Computed values

[r²SCAN+rVV10] Hg3B2F7 (R-3m): width of the clear window above the lowest plasmon = 0.30 eV, width of the hyperbolic range of photon energy = 0.58 eV, chroma C* = 48, lightness L* = 64, redness a* = 7, yellowness b* = 47
[HSE06+D3] PSeCl (P21/c): calculated band gap = 2.9 eV
[HSE] potassium pentavanadate (P31m): calculated band gap = 3.6 eV
[PW91] ScGaAl2N4 (P-42m), +3.6% (001) biaxial strain, out-of-plane dimension fixed (remark: without LO-TO splitting): highest zone-center phonon frequency = 642 cm⁻¹
[r²SCAN+rVV10] Mg2SnSe4 (I-4): formation energy = -1.0 eV per atom
[GGA-PBEsol] NiCu2Pt (F-43m): density = 12.98 g/cm³, mean distance to the nearest neighbour = 2.511 Å, lattice constant a = 5.798 Å, mean distance from the Pt site to its 8 nearest neighbours = 2.511 Å
[optB88-vdW] AlBP2 (R3m), under uniaxial strain of +1.6% in the [0001] direction: volume = 17 Å³ per atom
[PET-MAD-S 1.6 (machine-learned potential)] rock-salt HfC (Fm-3m), +1.5% shear strain between [001] and [110]: energy relative to the unstrained cell = 1.346 meV/atom, shear stress = 2.337 GPa
[r²SCAN] rhombohedral LAO (R-3c), temperature: 300: lattice thermal conductivity in its best direction at 300 K by the Boltzmann equation in r2SCAN = 11.40 W/(m K), lattice thermal conductivity in its worst direction at 300 K by the Boltzmann equation in r2SCAN = 9.36 W/(m K), ratio of the best direction's lattice thermal conductivity to the worst's at 300 K by the Boltzmann equation in r2SCAN = 1.22, mean lattice thermal conductivity with one isotope of each element at 300 K by the Boltzmann equation in r2SCAN = 10.05 W/(m K), mean width of the phonons, as a share of their frequency, at 300 K by the Boltzmann equation in r2SCAN = 2.1 %, share of the lattice thermal conductivity that is tunnelling between modes at 300 K by the Boltzmann equation in r2SCAN = 7 %
[PBE+D4] BaHg (Pm-3m), +2% (001) biaxial strain (remark: doubtful): energy relative to the unstrained cell = 4.740 meV/atom
[HSE] lead chromate oxide (C2/m): calculated least direct gap = 2.86 eV
[r²SCAN] LiMg (Fd-3m): shear modulus = 11.5 GPa, Young's modulus = 30.1 GPa
[PBE+D3] beta-Mg3As2 (P-3m1): lowest optical phonon at the zone centre (negative if imaginary) = 109.4 cm⁻¹
[GGA-PBEsol] zircon-type yttrium arsenate (I41/amd): bulk modulus = 137 GPa [measured: bulk modulus = 142 GPa (zircon, powder, 300 K, high-pressure XRD)]
[r²SCAN, from the optical spectrum] Li3AlGe (R3m): plasma energy of the free electrons = 3.51 eV
[GGA-PBE] LiAgTa2O6 (R3), -1% biaxial strain in the (0001) plane: energy relative to the unstrained cell = 1.849 meV/atom, mean in-plane stress, positive in tension = -2.136 GPa
[HSE] hexagonal diamond silicon: calculated smallest direct gap = 1.800 eV [measured: Si (Fd-3m): smallest direct gap = 3.4 eV (300 K)]
[revPBE] TaInS2 (P-6m2): density of states within about 0.2 eV of the Fermi level = 0.352 states/eV per atom, mean Fermi velocity = 4.932 10⁵ m/s
[HSE] delafossite copper gallium oxide: formation energy = -1.4 eV per atom
[r²SCAN] FeSiSe (Pmn21): net magnetic moment = 0.0 μB per atom
[strained cells' stresses (r²SCAN+rVV10)] GaSi6SCl (P3m1), temperature: 300, bands: hse06, carriers: electrons, doping: 19: longitudinal modulus, as AMSET was given it = 80 GPa
[GGA-PBE] CsAlF4 (C2/c): net magnetic moment = 0.0 μB per atom
[GGA-PBEsol] RbBr2Cl (P4/mmm), cell parameters taken from CsBr2Cl: mean distance to the nearest neighbour = 2.746 Å, mean distance from the Rb site to its 4 nearest neighbours = 3.391 Å
[r²SCAN] FeCo2P (I-4): largest atomic moment = 2.93 μB, magnetisation = 1.28 T, size of the spin polarisation at Fermi level = 32 %, lead of parallel spins over the best other order = 41 meV per magnetic atom
[PBEsol with the coupling to phonons] V4AlGeC2 (P-6m2): Sommerfeld coefficient γ = 9.79 mJ/(mol K²)
[r²SCAN] Rb3(OH)3·2H2O (Pm): calculated least direct gap = 4.31 eV
[r²SCAN, of the electrons alone, at long wavelengths] RbBe2F5 (C2): refractive index = 1.335, birefringence = 0.007 [measured: RbBe2F5 (phase not stated): refractive index = 1.332 (mean index)]
[r²SCAN] PdTlSb (P213): formation energy = -0.2 eV per atom
[r²SCAN] RuP6S2 (C2/m): density = 3.60 g/cm³, energy above competing phases = 86 meV/atom, cohesive energy = 3.91 eV/atom
[r²SCAN+rVV10] EuBeSiO4 (P63): density = 5.07 g/cm³, energy above competing phases = 12 meV/atom, cohesive energy = 6.40 eV/atom
[r²SCAN] NaCl-type barium monoxide, at 6 GPa: volume = 20 Å³ per atom
[r²SCAN+rVV10] ZB gallium(III) arsenide, at 4 GPa: volume = 21 Å³ per atom [measured: GaAs (F-43m) at ambient pressure: volume = 22.59 Å³/atom (diffraction)]